Rb3Ce2TmS6 [C2/m]; r²SCAN+rVV10; formation energy -2.14 eV/atom
half-Heusler GdPtSb(100) surface, outermost layer a half layer of Pt, subsurface GdSb; r²SCAN; tensile surface stress averaged over directions 0.1 N/m
barium zinc antimonide BaZn3Sb3 [R-3]; r²SCAN+rVV10; states at the Fermi level per eV per atom of its element (Ba 5d) 0.13; states at the Fermi level per eV per atom of its element (Zn 3d) 0.019; states at the Fermi level per eV per atom of its element (Sb 5s) 0.008; states at the Fermi level per eV per atom of its element (Sb 5p) 0.65
Ir-Ag-Zn compound IrAg2Zn8 [Immm]; r²SCAN; electrons per atom (filled shells, Ir 5d) 8.6; band centre from the Fermi level (filled shells, Ir 5d) -2.83 eV; electrons per atom (filled shells, Ag 4d) 9.8; band centre from the Fermi level (filled shells, Ag 4d) -5.82 eV; electrons per atom (filled shells, Zn 3d) 10; band centre from the Fermi level (filled shells, Zn 3d) -7.85 eV
Sr-Mg-Pt compound SrMgPt [P-62m]; r²SCAN; bulk modulus 58 GPa
Tl3HoAs2O6 [P-3m1]; r²SCAN (remark: 4f levels left out); energy above hull 14 meV/atom; density 7.73 g/cm³; formation energy with spin-orbit coupling -1.674 eV/atom
Rh-Pd-Ag compound RhPd6Ag [C2/m]; r²SCAN; volume 15.1 Å³/atom
Pt-In-Ga compound Pt2InGa3 [Pmc21]; r²SCAN; states at the Fermi level per eV per atom of its element (Pt 5d) 0.24; states at the Fermi level per eV per atom of its element (In 5s) 0.10; states at the Fermi level per eV per atom of its element (In 5p) 0.21; states at the Fermi level per eV per atom of its element (Ga 4s) 0.11; states at the Fermi level per eV per atom of its element (Ga 4p) 0.22
potassium mercury plutonium oxide K2HgPu3O12 [C2/m]; HSE06; calculated band gap 2.70 eV
Rb2Ti(IO3)6 [R-3], at 300 K; r²SCAN; median free path (heat carriers) 12 nm; median speed (heat carriers) 1.9 km/s; median lifetime (heat carriers) 5.6 ps
MgCo2O4 [P2/m], (111) surface, no spin; r²SCAN; surface energy 1.31 J/m2
bismuth nickel gallium oxide BiNi2GaO6 [R3]; HSEsol; volume 10.3 Å³/atom
LiNbO3-type magnesium titanium trioxide [R3c], +2% uniaxial strain parallel to [11-20]; LDA; volume 10.0 Å³/atom; vs measured: unstrained MgTiO3 (R-3): volume 10.26 Å³/atom (diffraction)
Ga2TeS2 [I41md], electrons; r²SCAN with spin–orbit coupling; Seebeck coefficient at 900 K (doping 1e+18 per cm³) -683 μV/K; Seebeck coefficient at 900 K (doping 1e+19 per cm³) -485 μV/K; Seebeck coefficient at 900 K (doping 1e+20 per cm³) -290 μV/K; Seebeck coefficient at 900 K (doping 1e+21 per cm³) -114 μV/K
Rb2Na4Ag2S3O [Pm]; r²SCAN; formation energy -1.01 eV/atom
Y-Mg-Zn compound Y4MgZn [P4/mmm]; r²SCAN; nearest neighbours (Y–Zn) 3.11 Å; nearest neighbours (Y–Mg) 3.33 Å
Zr3Co3Zn2Hg [Amm2], -4.5% biaxial strain in the (001) plane; PBEsol+DMFT; largest lasting moment of a d shell in the paramagnet 0.260 μB; largest instantaneous moment of a d shell 1.418 μB; mass enhancement of the quasiparticles 1.256
monoclinic wolframite scandium orthoniobate; r²SCAN; depth of the self-trapped electron's level 1.18 eV; electron self-trapping energy 0.40 eV; depth of the level of an electron self-trapped on Nb 1.18 eV
Mg-Ga compound Mg5Ga3 [Fmmm]; r²SCAN; wavelength (dip in reflectance) 740 nm; reflectance (dip in reflectance) 76 %
titanium selenide Ti2Se [P63/mmc], keeping the Hf2Se lattice; PBEsol; lowest optical phonon at the zone centre (negative if imaginary) 77.97 cm⁻¹
Hf3O3N2 [Cm]; r²SCAN (remark: signs depend on the cell's orientation); piezoelectric strain coefficient (d11) -0.2 pC/N; piezoelectric strain coefficient (d12) -0.9 pC/N; piezoelectric strain coefficient (d13) 0.2 pC/N; piezoelectric strain coefficient (d15) 0.1 pC/N; piezoelectric strain coefficient (d24) -0.8 pC/N; piezoelectric strain coefficient (d26) -3.5 pC/N
B33 HfNi [Cmcm]; r²SCAN; percent change of axes for 1 percent of volume (a) 0.41; percent change of axes for 1 percent of volume (b) 0.32; percent change of axes for 1 percent of volume (c) 0.28
I-42d CuGaSe2 (110) with a P-4m2 Ga2AsP (100) [zincblende (110)] overlayer; r²SCAN+rVV10; work of separation 1.56 J/m²; shortest distance across 2.21 Å; interface dipole -0.04 eV
indium gallium arsenide In2GaAs3 [I-4m2]; HSE06 with spin–orbit coupling; undoped Seebeck coefficient (300 K) -676 μV/K; undoped Seebeck coefficient (600 K) -337 μV/K; undoped Seebeck coefficient (900 K) -218 μV/K
luzonite-type InGa3P4 [P-43m], P vacancy, in the growth that favours it most; r²SCAN with HSE06 band edges; formation energy with Fermi level at valence band top (charge -3) 7.07 eV
rubidium mercury uranium selenide Rb2HgU3Se8 [P1]; r²SCAN+rVV10; band centre from the valence band top (filled shells, U 5f) -1.07 eV; electrons per atom (filled shells, Se 4p) 4.4; band centre from the valence band top (filled shells, Se 4p) -2.23 eV
Co-Ni compound Co2Ni3 [I4/mmm]; r²SCAN; volume 10.7 Å³/atom
KCuHfSe2S [Cmcm]; r²SCAN; rms displacement along one axis at 298 K (K) 0.138 Å; rms displacement along one axis at 298 K (Cu) 0.119 Å; rms displacement along one axis at 298 K (Hf) 0.096 Å; rms displacement along one axis at 298 K (Se) 0.092 Å; rms displacement along one axis at 298 K (S) 0.093 Å
cesium tin oxide Cs2Sn2O3 [Pnma]; r²SCAN+rVV10; vibrational free energy (50 K) 39 meV/atom; vibrational free energy (100 K) 33 meV/atom; vibrational free energy (200 K) 10 meV/atom; vibrational free energy (298 K) -23 meV/atom; vibrational free energy (600 K) -163 meV/atom; vibrational free energy (1000 K) -407 meV/atom
C26H32Cl2N4NiO2 [P-1]; r²SCAN+rVV10 shifted to the HSE06 gap; refractive index at 589 nm (at 27° from b) 1.74; refractive index at 589 nm (at 15° from c) 1.80; refractive index at 589 nm (at 43° from a) 1.89
TiGeSi [Cmcm]; r²SCAN; absorption of a small sphere in water (400 to 700 nm) 8.6 μm²/μm³; absorption of a small sphere in water (700 to 1350 nm) 3.8 μm²/μm³
Sc-Mg-Ir-In compound Sc2Mg2IrIn6 [P4/mmm]; r²SCAN; plasma frequency 4.07 eV; rms Fermi velocity 6.47 ×10⁵ m/s; resistivity times mean free path 19.7 ×10⁻¹⁶ Ω m²; lowest plasma frequency 2.80 eV; highest plasma frequency 4.58 eV; resistivity times mean free path along best axis 15.5 ×10⁻¹⁶ Ω m²